Calculated properties

| formula | symmetry | case | theory | result | observed |
|---|---|---|---|---|---|
| Hf<sub>3</sub>Ir | I-42m | - | a learned potential, harmonic, on a structure that the potential relaxed and DFT didn't | ω<sub>upper</sub>/ω<sub>lower</sub> of the lowest phonon gap (MLIP, 1 if none) 1; E<sub>ZP</sub> (ML potential) 19.5 meV per atom; vibrational contribution to the entropy at T = 298 K (ML potential) 175.6 J/(mol K) | - |
| Sr2Gd2O5 | Pbam | - | PET-OMat, harmonic, on a structure that the potential relaxed and DFT didn't | ω<sub>upper</sub>/ω<sub>lower</sub> of the lowest phonon gap (MLIP, 1 if none) 1; E<sub>ZP</sub> (ML potential) 45.0 meV per atom; vibrational contribution to the entropy at T = 298 K (ML potential) 240.3 J/(mol K) | - |
| Zr4Zn2O | C2/m | - | a learned potential, harmonic, on a structure that the potential relaxed and DFT didn't | ω<sub>upper</sub>/ω<sub>lower</sub> of the lowest phonon gap (MLIP, 1 if none) 1.4; E<sub>ZP</sub> (ML potential) 35.8 meV per atom; vibrational contribution to the entropy at T = 298 K (ML potential) 218.4 J/(mol K) | - |
| Sr2WO4S | P-1 | - | PET-MAD, harmonic, on a structure that the potential relaxed and DFT didn't | ω<sub>upper</sub>/ω<sub>lower</sub> of the lowest phonon gap (MLIP, 1 if none) 1.92; E<sub>ZP</sub> (ML potential) 55.5 meV per atom; vibrational contribution to the entropy at T = 298 K (ML potential) 216.8 J/(mol K) | - |
| CoTiW<sub>2</sub>S<sub>6</sub> | Pmmn | - | PET-OMat, harmonic, on a structure that the potential relaxed and DFT didn't | ω<sub>upper</sub>/ω<sub>lower</sub> of the lowest phonon gap (MLIP, 1 if none) 1; E<sub>ZP</sub> (ML potential) 48.1 meV per atom; vibrational contribution to the entropy at T = 298 K (ML potential) 239 J/(mol K) | - |
| Ti<sub>3</sub>Nb<sub>2</sub>Sb | P-3c1 | - | PET-OMat, harmonic, on a structure that the potential relaxed and DFT didn't | ω<sub>upper</sub>/ω<sub>lower</sub> of the lowest phonon gap (MLIP, 1 if none) 1; E<sub>ZP</sub> (ML potential) 29.2 meV per atom; vibrational contribution to the entropy at T = 298 K (ML potential) 205.2 J/(mol K) | - |
| RbKPdP<sub>2</sub> | Cmcm | - | a learned potential, harmonic, on a structure that the potential relaxed and DFT didn't | ω<sub>upper</sub>/ω<sub>lower</sub> of the lowest phonon gap (MLIP, 1 if none) 1.31; E<sub>ZP</sub> (ML potential) 30.1 meV per atom; vibrational contribution to the entropy at T = 298 K (ML potential) 190.0 J/(mol K) | - |
| BaMn3Se4 | P3121 | - | PET-OMat, harmonic, on a structure that the potential relaxed and DFT didn't | ω<sub>upper</sub>/ω<sub>lower</sub> of the lowest phonon gap (MLIP, 1 if none) 1; E<sub>ZP</sub> (ML potential) 23.2 meV per atom; vibrational contribution to the entropy at T = 298 K (ML potential) 337.6 J/(mol K) | - |
| ScSnSbS<sub>5</sub> | P2<sub>1</sub>/m | - | PET-MAD, harmonic, on a structure that the potential relaxed and DFT didn't | ω<sub>upper</sub>/ω<sub>lower</sub> of the lowest phonon gap (MLIP, 1 if none) 1; E<sub>ZP</sub> (ML potential) 37.2 meV per atom; vibrational contribution to the entropy at T = 298 K (ML potential) 248.8 J/(mol K) | - |
| YScZrO<sub>5</sub> | P31m | - | PET-MAD, harmonic, on a structure that the potential relaxed and DFT didn't | ω<sub>upper</sub>/ω<sub>lower</sub> of the lowest phonon gap (MLIP, 1 if none) 1.01; E<sub>ZP</sub> (ML potential) 65.6 meV per atom; vibrational contribution to the entropy at T = 298 K (ML potential) 144.8 J/(mol K) | - |
| CaIr<sub>5</sub>Si<sub>3</sub> | Pnma | - | PET-MAD, harmonic, on a structure that the potential relaxed and DFT didn't | ω<sub>upper</sub>/ω<sub>lower</sub> of the lowest phonon gap (MLIP, 1 if none) 1.38; E<sub>ZP</sub> (ML potential) 40.0 meV per atom; vibrational contribution to the entropy at T = 298 K (ML potential) 265.5 J/(mol K) | - |
| sodium fluoroberyllate (Na2BeF4) | Ama2 | element: Na | a learned potential, harmonic, on a structure that the potential relaxed and DFT didn't | ω<sub>upper</sub>/ω<sub>lower</sub> of the lowest phonon gap (MLIP, 1 if none) 1.12; E<sub>ZP</sub> (ML potential) 61.3 meV per atom; vibrational contribution to the entropy at T = 298 K (ML potential) 163.8 J/(mol K); average vibrational frequency of Na from a machine-learning potential 192 cm⁻¹ | - |
| Zr<sub>5</sub>Te<sub>4</sub> | I4/m | - | a learned potential, harmonic, on a structure that the potential relaxed and DFT didn't | ω<sub>upper</sub>/ω<sub>lower</sub> of the lowest phonon gap (MLIP, 1 if none) 1; E<sub>ZP</sub> (ML potential) 27.3 meV per atom; vibrational contribution to the entropy at T = 298 K (ML potential) 323.1 J/(mol K) | standard entropy 330 J/(mol K) (298.15 K, adiabatic calorimetry) |
| GdIrO<sub>3</sub> | Cmcm | - | PET-OMat, harmonic, on a structure that the potential relaxed and DFT didn't | ω<sub>upper</sub>/ω<sub>lower</sub> of the lowest phonon gap (MLIP, 1 if none) 1.1; E<sub>ZP</sub> (ML potential) 60.9 meV per atom; vibrational contribution to the entropy at T = 298 K (ML potential) 107.0 J/(mol K) | - |
| TmZr2Te3 | P-62m | element: Te | a learned potential, harmonic, on a structure that the potential relaxed and DFT didn't | ω<sub>upper</sub>/ω<sub>lower</sub> of the lowest phonon gap (MLIP, 1 if none) 1; E<sub>ZP</sub> (ML potential) 25.4 meV per atom; vibrational contribution to the entropy at T = 298 K (ML potential) 225.6 J/(mol K); average vibrational frequency of Te from a machine-learning potential 133 cm⁻¹; MLIP-predicted per-axis RMS thermal displacement of Te atoms at 298 K 0.074 angstrom | - |
| monoclinic LiGdGe30Te24Se8 | Cm, No. 8 | element: Li | a learned potential, harmonic, on a structure that the potential relaxed and DFT didn't | ω<sub>upper</sub>/ω<sub>lower</sub> of the lowest phonon gap (MLIP, 1 if none) 1.18; E<sub>ZP</sub> (ML potential) 20.4 meV per atom; vibrational contribution to the entropy at T = 298 K (ML potential) 2784 J/(mol K); average vibrational frequency of Li from a machine-learning potential 207 cm⁻¹; MLIP-predicted per-axis RMS thermal displacement of Li atoms at 298 K 0.210 angstrom | - |